Q: What does PBEsol give for CaCuF6 (R-3, #148) (-1.6% biaxial strain in the (0001) plane)?
A: The atomic volume is 12.9 Å3/atom.

In the lab, CuFeO2 (R-3m) shows an ordered moment of 4.4 μB (for Fe, by neutron diffraction).
Q: What does mBEEF give for delafossite CuFeO2 (R-3m)?
A: The D(E) averaged from about 0.4 eV below to about 0.4 eV above E_F is 0.227 states/eV per atom, the spin polarization near the Fermi level is -18.19 % and the largest local spin magnetic moment μ_spin is 4.116 μB.

Q: What does r2SCAN+rVV10 give for C8HCsN4O2 (P-1, #2)?
A: The N 2p orbital occupancy per atom is 3.6, the VBM-referenced center of mass of the occupied N 2p partial DOS is -4.01 eV, the H 1s orbital occupancy per atom is 0.5 and the VBM-referenced center of mass of the occupied H 1s partial DOS is -8.95 eV.

Task: estimate the r2SCAN+rVV10 result for the hexagonal Be(0001)/cubic CdO(100) interface.
Answer: closest atomic contact across the interface 1.54 angstrom and interface dipole Δ 1.73 eV

Q: What does r2SCAN + spin-orbit coupling give for NiRh5Pt6 (Immm, #71)?
A: The magnetocrystalline anisotropy coefficient is 2.61 MJ/m³, the MCA energy is 0.47 meV per magnetic atom, the magnetic anisotropy field H_K is 16 T, the magnetic hardness parameter κ is 4.40, the theoretical limit of the magnetic energy product (BH)_max is 34 kJ/m³ and the spin-only magnetisation is 0.41 T.

Task: estimate the r²SCAN result for ZrNb2Pd9 (I4/mmm).
Answer: calculated bandgap energy 0.00 eV

Q: What does HSE06 give for BaZrAs2O8 (P-3) (remark: doubtful: two programs disagree under PBEsol)?
A: The c lattice constant is 7.633 angstrom.

Task: estimate the r²SCAN result for monetite (dicalcium phosphate) (P1, #1).
Answer: largest longitudinal piezoelectric stress constant 0.37 C/m2, largest longitudinal piezoelectric charge coefficient 2.8 pC/N, maximum shear piezoelectric charge constant 4.8 pC/N, hydrostatic piezoelectric strain coefficient (magnitude) 2.1 pC/N, maximum longitudinal piezoelectric voltage coefficient g_33* 37.6 mV m/N and maximum k_t² 1.2 %

Q: What does r2SCAN+U give for Li4FeSbO6 (C2, #5) (at 300 K)?
A: The 50% quantile of the κ_L-weighted phonon frequency distribution is 66 cm^-1 and the 90% quantile of the κ_L-weighted phonon frequency distribution is 211 cm^-1.

Q: What does r²SCAN give for BaZrZn4 (P6/mmm, #191)?
A: The mean Bader effective charge Q_B of Ba is 1.22 e, the mean Bader effective charge Q_B of Zr is 1.41 e and the mean Bader effective charge Q_B of Zn is -0.66 e.

Q: What does r2SCAN, harmonic give for Y5GaS4 (I4/m, #87) (element: Y)?
A: The r2SCAN rms vibrational amplitude of Y per Cartesian direction at 298 K is 0.079 angstrom.

Task: estimate the r²SCAN result for CaInGa2 (P4/mmm, #123).
Answer: mean Bader effective charge Q_B of Ca 1.28 e, mean Bader effective charge Q_B of In -0.25 e and mean Bader effective charge Q_B of Ga -0.52 e

Q: What does r²SCAN give for Ca2Zn2Sn (Immm, #71)?
A: The density of states at the Fermi energy is 0.36 per eV per atom.

Q: What does r2SCAN with HSE06 band edges give for interstitial S in ZrOS (P213) (in the growth that favours it most)?
A: The defect formation energy with E_F halfway between the VBM and CBM is 3.57 eV.

Task: estimate the HSE06 result for beta-copper pyrophosphate.
Answer: calculated smallest direct band-gap energy E_g,dir 4.34 eV

Q: What does r²SCAN give for ScFeOs (Imma, #74)?
A: The total DOS at the Fermi energy calculated with SOC is 0.48 per eV per atom and the cohesive energy with SOC is 5.84 eV per atom.